DFT results

Mo$_8$Pd (I4/mmm, tetragonal) by EAM (force field) → lowest optical phonon at the zone centre (negative if imaginary) 125.2 cm⁻¹
ZnGa$_2$Se$_2$S$_2$ (P1, triclinic) by DFT-r2SCAN → formation energy -0.83 eV/atom
GeSbTe (P-3m1), (0001) surface by r²SCAN+rVV10 → surface energy 0.15 J/m2
NiMn$_{0.25}$Ti$_{0.75}$O$_3$ (R$\bar{3}$, rhombohedral), random mixed crystal by r²SCAN+U → mixing energy 8.7 meV/atom, interaction parameter 0.231 eV per shared site, net spin moment 0.25 μB/atom, density 5.21 g/cm³, volume above Vegard's law 0.0 %
InSiTe (R$\bar{3}$m, rhombohedral), F dopant on a Te site by r²SCAN+rVV10 with HSE06 band edges → transition level above valence band (+1/-1) 0.59 eV, transition level below conduction band (+1/-1) 0.31 eV
FrCaP (P4/nmm) by r²SCAN+rVV10 shifted to the HSE06 gap → refractive index at 589 nm (across c) 2.73, refractive index at 589 nm (along c) 2.81
CsGa$_2$H$_3$P$_2$O$_{10}$ (P2$_1$/c, monoclinic) by r²SCAN shifted to the HSE06 gap → onset of direct absorption at 1 per μm 7.43 eV, theoretical onset above band gap 0.89 eV, onset of direct absorption at 10 per μm 8.30 eV, direct absorption at 589 nm 0.00 per μm, efficiency of an ideal solar cell 0.5 μm thick by direct absorption 0.0 %
Al$_4$PAsSb$_2$ (I$\bar{4}$, tetragonal), neutral Al vacancy defect, 40-atom cell, chemical potentials of the pure elements by r²SCAN+D3(BJ) → formation energy 3.78 eV
NaCuTiS$_3$ (Pnma, orthorhombic), Cu vacancy defect by r²SCAN with HSE06 band edges (remark: further charges may be stable) → unpaired electrons (charge 0) 1, unpaired electrons (charge -1) 0.00
stolzite (lead(II) tungstate) by rev-vdW-DF2 → theoretical band gap 3.25 eV [experiment: optical gap = 4.3 eV (exciton peak from polarized reflectivity)]
Au$_{10}$Zn$_2$Bi (Fmmm, orthorhombic) by DFT-r2SCAN → plasma frequency 5.12 eV, rms Fermi velocity 7.66 ×10⁵ m/s, resistivity times mean free path 15.3 ×10⁻¹⁶ Ω m², lowest plasma frequency 4.49 eV, highest plasma frequency 5.84 eV, resistivity times mean free path along best axis 12.3 ×10⁻¹⁶ Ω m²
FePt$_2$Ni (P4/mmm, tetragonal), [110], [001] shear strain component = +6.75% by DFT-r2SCAN → magnetic moment 1.28 μB/atom
SnGeSTe (R3m, rhombohedral), biaxially strained by +0.8% in the (0001) plane by DFT-PBEsol → strain normal to the (0001) plane -0.864 %
largely disordered Tl–a-HfSiO$_4$ interface, with 7 O/nm² at the interface by r²SCAN with HSE06 band edges (remark: a learned potential made the glass; doubtful) → hole barrier 3.873 eV
AgMnTe$_2$ (P1, triclinic) by r²SCAN+rVV10 → magnetic moment 0.00 μB/atom
MgFeVO$_4$ (P4$_1$, tetragonal) by r²SCAN+U → mean Bader basin volume (Mg) 5.3 Å³, mean Bader basin volume (Fe) 7.6 Å³, mean Bader basin volume (V) 7.7 Å³, mean Bader basin volume (O) 13.7 Å³